Calculated properties

Ni5Sb(PO4)6 in R3, 121Sb Mössbauer spectrum by r2SCAN -> Sb isomer shift δ (vs. InSb) 9.42 mm/s, eQV_zz(Sb) 0.19 mm/s, electric field gradient (EFG) V_zz at antimony nuclei -0.44 ×10²¹ V/m², Sb-site field-gradient asymmetry parameter 0.00
Pb₂TeO₅ in C2/c, no. 15 by r2SCAN -> m_h* (17° from a*) 1.1 m_0, b-axis hole effective mass 1.6 m_0, m_h at 17° to [001] 3.1 m_0
Li₂MgBr₄ in Fmmm, no. 69 by r²SCAN+rVV10 -> ΔH_f -1.70 eV per atom
PdPt3Cu2Al2 in Fmm2 by PBEsol -> B_0 210 GPa
Cs₂SiF₆ (cesium hexafluorosilicate) in Fm3̄m, no. 225 by PET-OMat-S (machine-learned potential) -> atomic volume 20.6 A^3/atom; vs expt.: volume = 19.52 Å³/atom (diffraction)
LiCuAg₂Cl₄ in I4̄2m, no. 121 by HSE06 -> atomic volume 23.7 A^3/atom
Zr₃Al₃C₅ (0001) (P6₃/mmc)/ScF₃ (100) (Pm3̄m) by r²SCAN+rVV10 with HSE06 band edges (remark: this method failed a lab check: a barrier's change between two metals on one substrate) -> n-type Schottky barrier height 1.75 eV, p-type Schottky barrier height 7.04 eV
K₂MnU₂Se₆ in C2/m, no. 12 by r²SCAN+rVV10 -> unsigned quadrupole coupling constant (QCC) of Mn 8.62 MHz, highest NQR transition frequency for Mn 2.32 MHz